First-principles data

When W2RhIr5 [Amm2] is calculated with r2SCAN, the energy above the convex hull is 0.0 meV/atom, the cohesive energy (E_coh) is 7.48 eV atom⁻¹, the N(EF) is 0.54 per eV per atom, the band value of the electronic specific heat coefficient is 10.24 mJ/(mol K²), the density is 20.67 g/cm^3 and the formation energy per atom including spin-orbit coupling is -0.352 eV atom⁻¹. We ran PET-OMAD-S (machine-learned potential) on Ag1 Cu3 Sc4 [Im3̄m] and found that its orientation-averaged linear thermal expansion coefficient αL(300 K) is 14.42 ppm/°C, its Grüneisen parameter at 300 K is 1.692, its constant-pressure heat capacity at 300 K is 195.28 J/(mol K) and its entropy at 298.15 K is 302.88 J/(mol K). We ran r2SCAN on Bi1 Cs2 In7 [P4̄m2] and found that its energy above the convex hull is 22 meV/atom, its cohesive energy (E_coh) is 2.29 eV atom⁻¹, its N(EF) is 0.40 per eV per atom, its band value of the electronic specific heat coefficient is 9.4 mJ/(mol K²), its density is 6.28 g/cm^3 and its formation energy per atom including spin-orbit coupling is -0.251 eV atom⁻¹. We ran r2SCAN on Sb1 Zr2 [I4/mmm] and found that its energy above the convex hull is 0.0 meV/atom, its cohesive energy (E_coh) is 5.39 eV atom⁻¹, its N(EF) is 0.64 per eV per atom, its band value of the electronic specific heat coefficient is 4.50 mJ/(mol K²), its density is 7.42 g/cm^3 and its formation energy per atom including spin-orbit coupling is -0.744 eV atom⁻¹. When Co4 Ni8 Pt1 [C2/m] is calculated with PBEsol+DMFT, the Sommerfeld parameter γ is 300.8 mJ/(mol K²). When Ga1 Nb2 Ta1 [P4/mmm] is calculated with PBEsol+DMFT, the Sommerfeld parameter γ is 4.760 mJ/(mol K²). We ran r2SCAN on Ga2 Hf1 Ni1 [I4mm] and found that its energy above the convex hull is 0.0 meV/atom, its cohesive energy (E_coh) is 4.75 eV atom⁻¹, its N(EF) is 0.34 per eV per atom, its band value of the electronic specific heat coefficient is 3.16 mJ/(mol K²), its density is 10.45 g/cm^3 and its formation energy per atom including spin-orbit coupling is -0.575 eV atom⁻¹. When the Cr5 Ir1 (110) surface [P4/mmm] (4.0 Å film) is calculated with PBEsol+DMFT, the Sommerfeld parameter γ is 24.348 mJ/(mol K²). When CaIrSn5 [P4/mmm] is calculated with r2SCAN, the energy above the convex hull is 107 meV/atom, the cohesive energy (E_coh) is 3.91 eV atom⁻¹, the N(EF) is 0.32 per eV per atom, the band value of the electronic specific heat coefficient is 5.25 mJ/(mol K²), the density is 8.04 g/cm^3 and the formation energy per atom including spin-orbit coupling is -0.256 eV atom⁻¹. When Al2 Ni1 Pt3 Y2 [P3m1] is calculated with PBEsol+DMFT, the Sommerfeld parameter γ is 11.368 mJ/(mol K²). When Al1 Cr4 Mo1 [F4̄3m] is calculated with PBEsol+DMFT, the Sommerfeld parameter γ is 10.662 mJ/(mol K²). We ran PBEsol+DMFT on Hf1 Te4 V1 [P3̄m1] (1 + 1 superlattice) and found that its Sommerfeld parameter γ is 32.250 mJ/(mol K²). When ordered SrHf₀.₅Zr₀.₅As₂ [P2/m] is calculated with r2SCAN, the energy above the convex hull is 0.0 meV/atom, the cohesive energy (E_coh) is 4.74 eV atom⁻¹, the N(EF) is 0.10 per eV per atom, the band value of the electronic specific heat coefficient is 0.96 mJ/(mol K²), the density is 6.23 g/cm^3 and the formation energy per atom including spin-orbit coupling is -1.354 eV atom⁻¹. We ran r2SCAN on Al3 Ni2 Y1 [P6/mmm] and found that its heat capacity at constant volume (50 K) is 23.4 J/(mol K), its heat capacity at constant volume (100 K) is 72.6 J/(mol K), its heat capacity at constant volume (200 K) is 119.4 J/(mol K), its heat capacity at constant volume (298 K) is 134.4 J/(mol K), its heat capacity at constant volume (600 K) is 145.8 J/(mol K) and its heat capacity at constant volume (1000 K) is 148.2 J/(mol K). When Co3 Ni4 Pt1 [P4/mmm] is calculated with PBEsol+DMFT, the Sommerfeld parameter γ is 187.60 mJ/(mol K²). We ran r2SCAN on Al1 Ni3 Ta2 [P6₃/mmc] and found that its energy above the convex hull is 37 meV/atom, its cohesive energy (E_coh) is 5.96 eV atom⁻¹, its N(EF) is 0.97 per eV per atom, its band value of the electronic specific heat coefficient is 13.74 mJ/(mol K²), its density is 11.82 g/cm^3 and its formation energy per atom including spin-orbit coupling is -0.387 eV atom⁻¹. When O8 P1 V1 Y2 [I4̄m2] is calculated with PBEsol, the ε∞ (isotropic average) is 3.845, the orientation-averaged linear thermal expansion coefficient αL(300 K) is 4.206 ppm/°C, the α⊥c(300 K) is 3.205 ppm/°C, the linear thermal expansion coefficient parallel to the c axis at 300 K is 6.208 ppm/°C, the Grüneisen parameter at 300 K is 0.737 and the constant-pressure heat capacity at 300 K is 212.6 J/(mol K). We ran r2SCAN on Mg1 Ni10 Y1 [Pmmm] and found that its energy above the convex hull is 55 meV/atom, its cohesive energy (E_coh) is 4.50 eV atom⁻¹, its N(EF) is 0.79 per eV per atom, its band value of the electronic specific heat coefficient is 22.3 mJ/(mol K²) and its density is 7.54 g/cm^3. We ran r2SCAN on RbCd(CO3)F [P-6c2] and found that its S_vib(50 K) is 23.8 J/(mol K), its S_vib(100 K) is 67.2 J/(mol K), its S_vib(200 K) is 135.1 J/(mol K), its S_vib(298 K) is 182.7 J/(mol K), its S_vib(600 K) is 281.4 J/(mol K) and its S_vib(1000 K) is 363.3 J/(mol K). When Ga2 Mg1 Ni1 Pd4 [P4/mmm] is calculated with r2SCAN, the energy above the convex hull is 47 meV/atom, the cohesive energy (E_coh) is 4.13 eV atom⁻¹, the N(EF) is 0.19 per eV per atom, the band value of the electronic specific heat coefficient is 3.52 mJ/(mol K²) and the density is 9.56 g/cm^3. When HfGa3 (I4/mmm) is measured, the formation enthalpy is -169 kJ/mol, or -0.439 eV per atom (by direct synthesis calorimetry). We ran r2SCAN on D022 HfGa3 [I4/mmm] and found that its energy above the convex hull is 0.0 meV/atom, its cohesive energy (E_coh) is 4.13 eV atom⁻¹, its N(EF) is 0.24 per eV per atom, its band value of the electronic specific heat coefficient is 2.24 mJ/(mol K²), its density is 9.59 g/cm^3 and its formation energy per atom including spin-orbit coupling is -0.412 eV atom⁻¹. We ran PBEsol+DMFT on Hf1 Mo1 S6 Sn1 [P3m1] and found that its Sommerfeld parameter γ is 8.694 mJ/(mol K²). When Ga2 Pt1 Y1 [Cmcm] is calculated with r2SCAN, the energy above the convex hull is 0.0 meV/atom, the cohesive energy (E_coh) is 4.89 eV atom⁻¹, the N(EF) is 0.35 per eV per atom, the band value of the electronic specific heat coefficient is 3.28 mJ/(mol K²), the density is 9.60 g/cm^3 and the formation energy per atom including spin-orbit coupling is -1.008 eV atom⁻¹. When Au2 Pt1 Zn3 [P4/mmm] is calculated with r2SCAN, the energy above the convex hull is 22 meV/atom, the cohesive energy (E_coh) is 3.17 eV atom⁻¹, the N(EF) is 0.29 per eV per atom, the band value of the electronic specific heat coefficient is 4.14 mJ/(mol K²), the density is 14.34 g/cm^3 and the formation energy per atom including spin-orbit coupling is -0.338 eV atom⁻¹.